Reported measurements

composition	unit cell volume (experimental)
GeF4 (I-43m, 10 atoms per cell, diffraction)	165 Å³, or 16.50 Å³ per atom
MnH6C2SO6 (Fddd, 256 atoms per cell, 291 K, diffraction)	2371 Å³, or 9.26 Å³ per atom
Mg2Ga3Ni (Cmcm, 24 atoms per cell, single crystal, single-crystal X-ray diffraction)	401.1 Å³, or 16.71 Å³ per atom
Ba2CaWO6 (I4/m, Z = 2, powder X-ray diffraction)	295.7 Å³, or 14.78 Å³ per atom
ZnP4O11 (P21/c, 64 atoms per cell, diffraction)	820.3 Å³, or 12.82 Å³ per atom
Co3O4 (spinel, Fd-3m, 56 atoms per cell)	528.1 Å³, or 9.43 Å³ per atom
NaCu3Ru4O12 (Im-3, 40 atoms per cell, 295 K, powder X-ray diffraction)	402.9 Å³, or 10.07 Å³ per atom
In2Zn2O5 ((1,2)-type, P63/mmc, 18 atoms per cell)	228.5 Å³, or 12.69 Å³ per atom
GeH4C5SNClO (P21/c, Z = 4, 100 K, diffraction)	764.3 Å³, or 13.65 Å³ per atom
YbAsO4 (scheelite type, I41/a, 24 atoms per cell)	272.6 Å³, or 11.36 Å³ per atom
CePdP (P63/mmc, 6 atoms per cell)	122.2 Å³, or 20.37 Å³ per atom
TiS2 (1T, CdI2-type, P-3m1, Z = 1)	57.25 Å³, or 19.08 Å³ per atom
LaF3 (tysonite, P-3c1, 24 atoms per cell)	329.1 Å³, or 13.71 Å³ per atom
Pr2Hf2O7 (cubic pyrochlore, Fd-3m, 88 atoms per cell, 300 K, synchrotron powder X-ray diffraction)	1220 Å³, or 13.86 Å³ per atom
PdSb2 (pyrite-type cubic, Pa-3, 12 atoms per cell, 300 K, powder X-ray diffraction)	270.1 Å³, or 22.51 Å³ per atom
Cs3CoI5 (Pnma, Z = 4, diffraction)	1703 Å³, or 47.30 Å³ per atom